GGA-PBE predicts that Ni2Pd5Pt5Si6 (Amm2) has a volume of 14 Å³/atom.
PET-OMat-S+D3(BJ) (machine-learned potential) predicts that a freestanding sheet of CaBiS2F (P4/nmm) (1-layer) has a cleavage energy of 0.7 J/m2.
PBE+D3 predicts that a sheet of 2H-SnS2 (P-3m1) (3 layers) has a cleavage energy of 0.3 J/m2.
GGA-PBEsol gives RbSc3Bi2Te2 (R-3m) a formation energy of -1.0 eV/atom.
PBE+D3(BJ) gives a freestanding sheet of InGaS2 (R3m) (4 ML) a cleavage energy of 0.3 J/m2.
an optimally tuned hybrid (PBE-based) gives MgZnSi2O6 (Pbcn) a tuned share of exact exchange at short range of 34.8 % and a spread of the Wannier function that it's tuned on of 0.83 Å².
r2SCAN+U fit to orders, Monte Carlo gives KNiFeF6 (P4_2/mmc) a Néel temperature by the fit to orders of 287 K.
PET-OMAD-S (machine-learned potential) predicts that rhombohedral CdTiO3 has an elastic constant C44 of 36.18 GPa, a Poisson's ratio (Hill average) of 0.362, a longitudinal speed of sound in a polycrystal of 6.223 km/s, a transverse speed of sound in a polycrystal of 2.890 km/s and an elastic Debye temperature of 426.5 K. Measurements on it find a longitudinal speed of sound of 6.49 km/s (ilmenite structure, polycrystal) and a transverse speed of sound of 3.23 km/s (ilmenite structure, polycrystal).
PBE0@PBE gives the (10-10) surface of YF3 (P-3m1) (17.0 Å film) a calculated band gap of 10.2 eV.
r2SCAN+U+rVV10 gives TlVI4 (P-1) a formation energy of -0.6 eV/atom.
r²SCAN predicts that LiCaSb (P63mc) (remark: without LO-TO splitting) has a highest zone-center phonon frequency of 397 cm-1.
GGA-PBE gives TiMnO3-II a largest spin moment on one atom of 4.514 μB. Measurements on it find an ordered moment of 3.9 μB (for Mn, at 2 K, by neutron diffraction).